DFT results

Boltzmann equation in r²SCAN gives GaAlN2 (No. 156) a share of the lattice thermal conductivity that is tunnelling between modes at 300 K by the Boltzmann equation in r2SCAN of 0.00 %, a ratio of the lattice thermal conductivity in r2SCAN at 300 K in the best direction to that in the worst of 1.6, a lattice thermal conductivity in r2SCAN at 300 K in the worst direction of 133.08 W/(m K), a mean width of the phonons, as a share of their frequency, in r2SCAN at 300 K of 0.3 % and a mean lattice thermal conductivity at 300 K by the Boltzmann equation in r2SCAN of 186.59 W/(m K). DFT (r2SCAN) gives Ba8RhAu4 (No. 166) a log moment slope with log volume of -2.24 and a hydrostatic bulk modulus of 17.5 GPa. r²SCAN + SOC predicts that electrons in BiTaO4 (I41/a) has a Seebeck coefficient at 900 K (doping 1e+18 per cm³) of -852 μV/K, a Seebeck coefficient at 900 K (doping 1e+19 per cm³) of -653 μV/K, a Seebeck coefficient at 900 K (doping 1e+20 per cm³) of -455 μV/K and a Seebeck coefficient at 900 K (doping 1e+21 per cm³) of -256 μV/K. r²SCAN with HSE06 band edges gives C substituting for O in beta-calcium tetraborate (site 4b at 0.23 0.86 0.66, in the growth that favours it most) (remark: further charges may be stable) a formation energy with Fermi level in mid gap of 2.57 eV. DFT (r2SCAN) gives LiZnAsO4 (No. 82) a formation energy of -1.77 eV/atom. hybrid DFT (HSE06) predicts that tetragonal copper(I) tetraiodomercurate(II) has a lowest optical phonon at the zone centre (negative if imaginary) of 38.78 cm⁻¹. hybrid DFT (HSE06) predicts that L12 AuAg3 has a lowest optical phonon at the zone centre (negative if imaginary) of 96.22 cm⁻¹. r²SCAN+rVV10 gives a-Zn0.31Sn0.3In0.29Ga0.1O1.5 (remark: a learned potential made the glass; this method failed its lab check; its conductivities tend to be low) a Allen-Feldman thermal conductivity (600 K) of 0.927 W/(m K). DFT (r2SCAN) predicts that a (101) slab of Eu2Ge (No. 62) (Ge-terminated, with Eu beneath) has a tensile surface stress averaged over directions of 0.4 N/m. DFT (r2SCAN) predicts that a (20-1) slab of Gd2SiO5 (gadolinium oxyorthosilicate) (No. 15) (O-terminated, with O beneath) has an outer atoms move out from slab middle (O) of -0.46 Å. r²SCAN+rVV10 gives C2H7B7ClIP2 (No. 14) a quadrupole coupling size (Cl) of 47.9 MHz and a highest NQR line (Cl) of 24.0 MHz. DFT (r2SCAN) predicts that Nb2Co2Ir (No. 127) has a field gradient Vzz (Nb) of 1.90 ×10²¹ V/m², a field gradient's asymmetry (Nb) of 0.91, a quadrupole coupling size (Nb) of 14.7 MHz, a highest NQR line (Nb) of 2.28 MHz, a field gradient Vzz (Co) of 3.19 ×10²¹ V/m² and a field gradient's asymmetry (Co) of 0.11. r²SCAN+U predicts that TlNp2Br8 (No. 2) has a states at the Fermi level per eV per atom of its element (Tl 6s) of 0.004, a states at the Fermi level per eV per atom of its element (Tl 6p) of 0.004, a states at the Fermi level per eV per atom of its element (Np 6d) of 0.020, a states at the Fermi level per eV per atom of its element (Np 5f) of 1.40 and a states at the Fermi level per eV per atom of its element (Br 4p) of 0.071. DFT (LDA) predicts that Cd2OS (No. 122) (remark: doubtful: it includes the strain energy of another functional's geometry) has a formation energy of -0.88 eV/atom. DFT (r2SCAN) gives Ba3YB24 (P4/mmm) a mean Bader basin volume (Ba) of 21.6 Å³, a mean Bader basin volume (Y) of 15.6 Å³ and a mean Bader basin volume (B) of 9.2 Å³. r²SCAN+rVV10 predicts that FeTiTe2 (Pmna) has a volume of 24.1 Å³/atom. r²SCAN+rVV10 gives KFeZrSe3 (No. 11) a field gradient Vzz (K) of -1.01 ×10²¹ V/m², a field gradient's asymmetry (K) of 0.22, a quadrupole coupling size (K) of 1.47 MHz, a highest NQR line (K) of 0.741 MHz, a field gradient Vzz (Fe) of -8.31 ×10²¹ V/m² and a field gradient's asymmetry (Fe) of 0.29. DFT (r2SCAN) predicts that Y4Mg3Pd (No. 123) has a log moment slope with log volume of 1.22 and a hydrostatic bulk modulus of 50.3 GPa. DFT (r2SCAN) predicts that Pd3S8 (No. 148) has a resistivity at 300 K (a) of 41 μΩ cm and a resistivity at 300 K (c) of 44 μΩ cm. DFT (r2SCAN) gives Ca5Mg4Ag (No. 123) (remark: metallic, and in good metals electrons carry most of the heat) a bulk over shear modulus of 2.02, a longitudinal sound speed of 4.59 km/s, a transverse sound speed of 2.51 km/s, a mean sound speed of 2.80 km/s, a Debye temperature of 268 K and a minimum lattice thermal conductivity of 0.55 W/(m K). r²SCAN+rVV10 predicts that Ba2ZrSe2S2 (I4/mmm) has a mean phonon frequency (Ba) of 74 cm-1, a mean phonon frequency (Zr) of 167 cm-1, a mean phonon frequency (Se) of 109 cm-1 and a mean phonon frequency (S) of 224 cm-1. DFT (r2SCAN) predicts that Sc2RhPd (No. 225) has a wavelength (dip in reflectance) of 450 nm and a reflectance (dip in reflectance) of 28 %. r²SCAN + SOC gives electrons as charge carriers in rock salt yttrium antimonide (remark: The undoped crystal's own electrons and holes change the coefficient by 10 μV/K or more up to 10²⁰ per cm³ at 300 K, up to 10²¹ at 600 K and up to 10²¹ at 900 K, and the second set's often at heavier doping and lower temperature too. Those values hang on the overlap, and on giving electrons and holes the same relaxation time. r2SCAN can close a real gap. HSE06 gives these bands no gap) a Seebeck coefficient at 900 K (doping 1e+18 per cm³) of -21 μV/K, a Seebeck coefficient at 900 K (doping 1e+19 per cm³) of -21 μV/K, a Seebeck coefficient at 900 K (doping 1e+20 per cm³) of -23 μV/K and a Seebeck coefficient at 900 K (doping 1e+21 per cm³) of -31 μV/K. PET-MAD-S 1.6 (machine-learned potential) gives NbAuAl (No. 194) an elastic constant C44 of 66.35 GPa, a Poisson's ratio (Hill average) of 0.319, a longitudinal speed of sound in a polycrystal of 4.795 km/s, a transverse speed of sound in a polycrystal of 2.470 km/s and an elastic Debye temperature of 322.2 K. r²SCAN+rVV10 gives TiTaTe4 (No. 10) a states at the Fermi level per eV per atom of its element (Ti 3d) of 1.25, a states at the Fermi level per eV per atom of its element (Ta 5d) of 1.08, a states at the Fermi level per eV per atom of its element (Te 5s) of 0.006 and a states at the Fermi level per eV per atom of its element (Te 5p) of 0.18. hybrid DFT (HSE06) predicts that Cd3Hg2Zn3S8 (No. 156) (at 1.5 GPa) has a computed band gap of 1.64 eV. hybrid DFT (HSE06) gives AuGa (P21/m) (on the lattice of AuSn) a computed band gap of 0.00 eV. As measured, unstrained AuGa (Pnma) has a band gap of 0 eV (a metal, no gap). DFT (r2SCAN) gives LaAlGe (lanthanum aluminum germanide) (No. 194) a quadrupole coupling size (Ge) of 13.0 MHz and a highest NQR line (Ge) of 2.17 MHz. r²SCAN and r²SCAN+rVV10 gives matlockite-type BaIF (P4/nmm) a static dielectric constant of 8.7. In the lab, it shows a static permittivity of 8.8. DFT (r2SCAN) predicts that the (110) surface of Hf2TaAu (P4/mmm) (7.1 Å film) has a work function of 4.23 eV. DFT (r2SCAN) predicts that CaNbO2N (Pmc21) has an electronic permittivity by r2SCAN of 6.31. r²SCAN+rVV10 shifted to the HSE06 gap predicts that C2H6AuO2PS2 (P-1) has a refractive index at long wavelengths of 1.97, an electronic permittivity of 3.86, a refractive index at 589 nm of 2.05, a birefringence at long wavelengths of 0.235, a birefringence at 589 nm of 0.354 and a Abbe number of 12.